DFT results

CuAlBaS$_3$ [Cmcm, #63] was studied in WC, where its volume per atom equals 19.7 Å³ per atom. Within PBEsol, wurtzite ZnTe (under biaxial strain of +1.5% in the (10$\bar{1}$0) plane) is found to have a volume per atom of 28.4 Å³ per atom. When unstrained ZnTe (P63mc) is measured, the volume is 27.59 Å³/atom (diffraction). NiW$_3$Nb$_2$ [C2, #5] (under an applied pressure of 8 GPa) was studied in PBEsol, where its volume per atom equals 15.2 Å³ per atom. BaTa$_2$O$_{11}$As$_2$ [R$\bar{3}$m, #166] was studied in r2SCAN, where its volume per atom equals 15.5 Å³ per atom.